Calculated properties

| formula | space group | system | method | remark | result | expt. |
|---|---|---|---|---|---|---|
| Pd6PbSn | P4/mmm | - | r2SCAN | - | bulk modulus 155 GPa | - |
| MoFe2P12 | Pbcn | - | r2SCAN | - | average volume per atom 14.4 Å^3/atom | volume 14.39 Å³/atom (diffraction) |
| orthorhombic Bi1 S6 Sb3 | Pmn2₁, orthorhombic | - | r²SCAN+rVV10 | - | shear modulus of elasticity 18 GPa; Young's modulus of elasticity 45 GPa | - |
| trigonal Nb1 Ru1 Ta1 | P3m1, trigonal | - | r2SCAN | - | Ta–Ru nearest-neighbor distance 2.72 Å; Nb–Ru nearest-neighbor distance 2.75 Å; NN Nb–Nb separation 2.76 Å | - |
| monoclinic Br7 Ga3 Th1 | Cm, monoclinic | - | r²SCAN+rVV10 | - | n(Ga 4s) per atom summed over filled states 1.9; centre of gravity of the occupied Ga 4s states with respect to the top of the valence band -2.81 eV; n(Ga 4p) per atom summed over filled states 0.9; n(Th 6d) per atom summed over filled states 2.1; n(Th 5f) per atom summed over filled states 0.6; centre of gravity of the occupied Th 5f states with respect to the top of the valence band -1.55 eV | - |
| tetragonal Au1 Ca2 Ga3 Pt4 | P-4m2, tetragonal | - | r2SCAN | - | n(Pt 5d) per atom summed over filled states 9.1; normalized first moment of the occupied Pt 5d projected density of states about EF -3.43 eV; n(Au 5d) per atom summed over filled states 9.7; normalized first moment of the occupied Au 5d projected density of states about EF -4.72 eV; n(Ga 4s) per atom summed over filled states 1.4; normalized first moment of the occupied Ga 4s projected density of states about EF -6.80 eV | - |
| orthorhombic Cd4 S1 Te3 | Pmn2₁, orthorhombic | - | r²SCAN+rVV10 | - | shear modulus of elasticity 13.8 GPa; Young's modulus of elasticity 37.6 GPa; Poisson's ratio (μ) 0.37; density 5.62 g/cc; bulk modulus B 46.7 GPa; universal anisotropy index A^U 0.27 | - |
| TiNi12Ge3 | P4/mmm | - | r2SCAN | - | average net Bader charge per Ti atom 1.46 e; average net Bader charge per Ni atom -0.17 e; average net Bader charge per Ge atom 0.21 e | - |
| cubic Ba4 O12 Sn3 Y1 | Im-3m, cubic | - | r2SCAN | - | interband contribution to ε2 at 3 eV 0.08; interband contribution to ε2 at 5 eV 0.83 | - |
| monoclinic As1 Bi1 Rh2 Zr2 | Pm, monoclinic | - | r2SCAN | - | average net Bader charge per Zr atom 1.66 e; average net Bader charge per Rh atom -1.15 e; average net Bader charge per Bi atom -0.34 e; average net Bader charge per As atom -0.68 e | - |
| Ni4PtIn | F-43m | - | r2SCAN | - | net magnetization 0.29 Bohr magnetons per atom | - |
| orthorhombic Ag3 In2 Mg1 Y3 | Amm2, orthorhombic | - | r2SCAN | - | calculated band gap 0.00 eV | - |
| orthorhombic Cu1 Ir1 Sr1 | Imma, orthorhombic | - | r2SCAN | - | C11 212 GPa; C12 78.4 GPa; C13 83.5 GPa; C22 123 GPa; C23 81.1 GPa; C33 140 GPa | - |
| orthorhombic N1 O2 Sr1 Ta1 | Ima2, orthorhombic | -1.5% biaxial strain in the (001) plane | HSE06 | - | maximum distance from Sr to its first-shell neighbors 3.104 Å; out-of-plane strain ε⊥ for the (001) orientation 0.992 % | - |
| Mo6BGe2 | P-31m | - | r2SCAN | - | average volume per atom 16.6 Å^3/atom | - |
| tetragonal Ba1 Fe2 Se4 | I4/m, tetragonal | - | r2SCAN | - | critical temperature for antiferromagnetic order 400 K; magnetic transition temperature from mean-field theory (MFT) 1870 K; TCW -2090 K; energy width of the spin-wave spectrum 227 meV; maximum spin-wave velocity 100 km/s; velocity of the slowest spin waves 28 km/s | - |
| rhombohedral Rh3 Sc1 Si7 | R-3c, rhombohedral | single vanadium impurity atom | r2SCAN | it replaces Sc | solution enthalpy at the solid solubility limit 1.43 eV; solute relaxation volume -2.6 Å³ per solute atom; magnetic moment m of the solute 2.6 Bohr magnetons | - |
| monoclinic CaC₂O₄N₄H₆ | P2₁/c, monoclinic | - | r²SCAN+rVV10 | - | energy above the convex hull 138 meV atom⁻¹; cohesive energy (E_coh) 4.58 eV/atom; density 1.97 g/cc | - |
| TbMo2SbO9 | C2/c | - | r2SCAN | - | density 5.02 g/cc; E_compound − E_competing phases -13 meV atom⁻¹ | - |
| hexagonal Au1 Ga1 Mg1 | P-62m, hexagonal | - | r2SCAN | - | shear modulus of elasticity 36 GPa; Young's modulus of elasticity 94 GPa | - |
| tetragonal Hf1 Mo1 O6 Ti1 | P4₂nm, tetragonal | - | r²SCAN+U | - | magnitude of CQ(Ti) 14.9 MHz; highest Ti NQR frequency 3.15 MHz; Vzz(Mo) -16.7 ×10²¹ V/m²; EFG asymmetry (Mo) 0.59; magnitude of CQ(Mo) 8.86 MHz; highest Mo NQR frequency 2.51 MHz | - |
| La2SiN3 | Cmce | - | HSEsol | - | formation enthalpy -1.48 eV/atom | - |
| BaPd3Ga2 | P6/mmm | Al substituting for Ga, 1 in 12 | OFR2 | - | DOS within ~0.4 eV of EF 0.334 states/eV per atom | - |
| tetragonal Al4 Sn1 Sr2 Zn3 | P-4m2, tetragonal | - | r2SCAN | - | average volume per atom 21.6 Å^3/atom | - |
| interface between TaSi₂ and Si(110), with interfacial Sr | - | - | r²SCAN with HSE06 band edges | this method failed its lab check | Ec − EF at the interface 0.24 eV; EF − Ev at the interface 0.88 eV | - |
| monoclinic Ca2 Li1 N1 Se1 | C2/m, monoclinic | - | AK13 | - | calculated band gap 2.04 eV | - |
| cubic As1 Rh1 Se1 | P2₁3, cubic | at 5 GPa | r2SCAN | - | a-axis length 5.905 Å; density 8.283 g/cc; ⟨dNN⟩ 2.422 Å; smallest first-neighbour distance of rhodium 2.437 Å; maximum distance from Rh to its first-shell neighbors 2.487 Å; dilatation ΔV/V -3.170 % | As1 Rh1 Se1 (pyrite-type derivative) at ambient pressure: density 8.16 g/cm³ (298 K, X-ray density) |
| SbO(PO4) | C2/c | holes | r²SCAN + spin-orbit coupling | - | highest power factor normalised by the relaxation time at room temperature 14 ×10¹⁰ W/(m K² s); highest power factor normalised by the relaxation time at 600 K 19 ×10¹⁰ W/(m K² s); highest power factor normalised by the relaxation time at 900 K 21 ×10¹⁰ W/(m K² s) | - |
| monoclinic C₉H₄MnN₂O₄ | P2₁/c, monoclinic | (001)-oriented surface, terminated by H (out of CH₂), with N (out of NH), C, H (out of NH), C, N, CH (out of CH₂) and C beneath, from the bulk band edges | HSE06 | - | surface ionization potential 7.08 eV | - |
| monoclinic Bi2 O10 Te2 W1 | C2/c, monoclinic | Co(Te) | r²SCAN+rVV10 with HSE06 band edges | further charges may be stable | free-to-bound emission linewidth at room temperature (hole capture in charge state -2) 0.57 eV | - |
| tetragonal Sc3 Sn1 | I4/mmm, tetragonal | - | r2SCAN | - | net magnetization 0.23 Bohr magnetons per atom | - |
| monoclinic Ba2 Ga3 Mg1 | Cm, monoclinic | - | r2SCAN | - | Vzz(Mg) 0.33 ×10²¹ V/m²; EFG asymmetry (Mg) 0.03; magnitude of CQ(Mg) 1.61 MHz; highest Mg NQR frequency 0.482 MHz | - |